r2SCAN run on tetragonal InRhVO₆ [P4₂nm, #102] finished: crystal density = 6.16 g/cm^3, energy relative to competing phases = 166 meV/atom, E_coh per atom = 4.96 eV atom⁻¹, DOS(E_F) = 0.15 per eV per atom
r2SCAN run on Ni3PtGe4 [Pm] finished: bulk modulus K = 151 GPa
r2SCAN run on famatinite Cu3SbS4 [I-42m], (110) surface finished: surface energy per unit area = 0.34 J/m2
r2SCAN run on orthorhombic CsK₂BSe₃ [Pmmn, #59] finished: electronic band gap at the r2SCAN level without SOC = 2.57 eV
r2SCAN+rVV10 shifted to the HSE06 gap run on triclinic CH₅SeSBr₃ [P1, #1] finished: direct-transition absorption onset at α = 10 × 10⁴ cm⁻¹ = 1.04 eV, ideal solar conversion efficiency of a 0.5 micron thick PV cell without phonon-assisted absorption = 28.4 %
r2SCAN run on tetragonal LaPdGe [I4₁md, #109] finished: modulus of the palladium nuclear quadrupole coupling e²Qq/h = 251 MHz, frequency of the uppermost Pd NQR line = 75.1 MHz, principal component of the electric field gradient at the germanium site = 1.75 ×10²¹ V/m², Ge-site field-gradient asymmetry parameter = 0.01, modulus of the germanium nuclear quadrupole coupling e²Qq/h = 8.28 MHz, frequency of the uppermost Ge NQR line = 1.38 MHz
r2SCAN + SOC run on In7Cl9 [Pa-3] finished: valence-band spin splitting Δ_v = 0.00 meV, coefficient α of the SOC-induced valence-band spin splitting = 0.00 eV Å, spin splitting Δ_CB = 0.00 meV, linear spin-splitting coefficient of the conduction band = 0.00 eV Å
r2SCAN run on LaMg5Ge2 [Immm] finished: 5d-projected electron count per La site in the occupied bands = 2.5, occupied La 5d band center relative to the Fermi level = -2.06 eV, 4f-projected electron count per La site in the occupied bands = 0.2, occupied La 4f band center relative to the Fermi level = -1.47 eV, 4s-projected electron count per Ge site in the occupied bands = 1.7, occupied Ge 4s band center relative to the Fermi level = -8.87 eV
r2SCAN+rVV10 run on cubic HfO₂ (110)/monoclinic SrBi₂O₄ (100) finished: work of separation (WoS) = 0.994 J/m2, shortest distance across the interface = 2.19 angstrom, interfacial dipole = 0.982 eV
r2SCAN+rVV10 run on Au (110)/1L α-In₂Se₃ (octahedral In down) junction finished: work of separation without relaxation = 0.914 J/m2, out-of-plane spacing between the 2D layer and the electrode = 2.32 angstrom, contact work function = 5.01 eV, vacuum level (VL) shift due to the added sheet = -1.13 eV
r2SCAN run on NaScF4 [P31] finished: C15 = -0.6 GPa
r2SCAN run on monoclinic MgPt₆Al₅ [C2/m, #12] finished: worst-axis ρ_0λ = 20.6 ×10⁻¹⁶ Ω m²
r2SCAN+rVV10 run on orthorhombic CrSeI [Cmcm, #63] finished: size of the spin moment per chromium atom with spin-orbit interaction included = 2.93 Bohr magnetons, size of the spin moment per selenium atom with spin-orbit interaction included = 0.15 Bohr magnetons, total spin magnetization with SOC = 3.00 μB per formula unit
r2SCAN run on monoclinic C₅H₅Ag₂Cl₂NS [P2₁/c, #14] finished: electronic band gap at the r2SCAN level without SOC = 2.03 eV
r2SCAN run on cubic Fe₃Ge [Fm3̄m, #225] finished: frequency of the strongest Raman-active phonon = 207 1/cm
r2SCAN run on monoclinic BeAs₂ [P2₁/c, #14] finished: V/N = 19.3 Å³ per atom
r2SCAN run on cubic Co₂₃B₆ [Fm3̄m, #225] finished: mean Bader charge on cobalt atoms = 0.13 e, mean Bader charge on boron atoms = -0.48 e
PBEsol run on rhombohedral LaPt₂Sn [R3̄m, #166] finished: near-Fermi-level density of states (DOS, window half-width ≈ 0.2 eV) = 0.513 states/eV per atom, Hill shear modulus = 32.28 GPa, Hill-averaged Young's modulus = 87.66 GPa, elastic constant C11 = 181.6 GPa, elastic constant C12 = 101.1 GPa, elastic constant C13 = 76.52 GPa
r2SCAN run on ZnTh2N2 [I4/mmm] finished: crystal density = 8.71 g/cm^3, energy relative to competing phases = 76 meV/atom, E_coh per atom = 5.93 eV atom⁻¹, DOS(E_F) = 0.26 per eV per atom
r2SCAN and r2SCAN+rVV10 run on wurtzite-stannite Ag₂HgSnS₄ finished: highest polar LO phonon frequency = 360 1/cm
r2SCAN+D4 run on carbon dioxide-III [Cmce, #64], biaxially strained by +1.5% in the (010) plane finished: V/N = 14.3 Å³ per atom; vs experiment: unstrained CO2 (Pa-3): volume 14.82 Å³/atom (150 K, diffraction)
HSE06 + SOC run on tetragonal Ag₂GaAlTe₄ [I4̄, #82], free holes finished: S (900 K, doping 1e+18 cm⁻³) = 614 μV K⁻¹, S (900 K, doping 1e+19 cm⁻³) = 417 μV K⁻¹, S (900 K, doping 1e+20 cm⁻³) = 235 μV K⁻¹, S (900 K, doping 1e+21 cm⁻³) = 93 μV K⁻¹
r2SCAN+rVV10 run on orthorhombic CaZrO₃ (100)/trigonal MgAl₂C₂ (101̄1) finished: work of separation (WoS) = 2.06 J/m2, shortest distance across the interface = 1.78 angstrom, interfacial dipole = -0.291 eV
PBEsol run on orthorhombic In₃GaP₃As [Pmm2, #25] finished: calculated bandgap = 0.38 eV
r2SCAN run on Sc4Pd3Pt2 [C2/m] finished: width of the energy range where the principal components of Re ε differ in sign = 0.00 eV, mean imaginary dielectric constant ε₂ due to interband transitions at wavelengths of 800 to 2500 nm = 37
HSE06 run on BaCd2P2 [P-3m1] finished: calculated bandgap = 1.54 eV; vs experiment: band gap 1.46 eV (powder, photoluminescence)
r2SCAN+D3(BJ) run on rhombohedral Ga₂SeS [R3m, #160], [11̄00] axis strained by +1%, remaining dimensions unchanged finished: frequency of the lowest Γ-point optical mode (negative values denote imaginary frequencies) = 19.94 1/cm
r2SCAN run on triclinic YScZrO₅ [P1̄, #2] finished: calculated bandgap = 4.41 eV
r2SCAN run on huntite-type erbium aluminum borate finished: 5d-projected electron count per Er site in the occupied bands = 1.1, mean energy of the filled erbium 5d states measured from the valence band edge = -3.16 eV, 3p-projected electron count per Al site in the occupied bands = 0.7, mean energy of the filled aluminum 3p states measured from the valence band edge = -4.46 eV, 2p-projected electron count per B site in the occupied bands = 1.0, mean energy of the filled boron 2p states measured from the valence band edge = -4.72 eV
r2SCAN run on TlBa2Ca3Cu4O11 [Pmm2] finished: size of the spin moment per copper atom with spin-orbit interaction included = 0.25 Bohr magnetons
r2SCAN+rVV10 run on bcc Li (110)/D03 LaMg₃ (110) finished: work of separation (WoS) = 1.28 J/m2, shortest distance across the interface = 2.88 angstrom, work function of the film minus that of the substrate = -0.373 eV
HSE06 run on rhombohedral As₂Se₂S [R3m, #160] finished: calculated E_g^dir = 1.11 eV, calculated band gap with SOC = 0.96 eV; vs experiment: As2Se2S (amorphous): optical gap 1.62 eV (298 K, glass; edge at 15% transmission, 0.178 cm thick (absorption about 8 cm-1), optical transmission)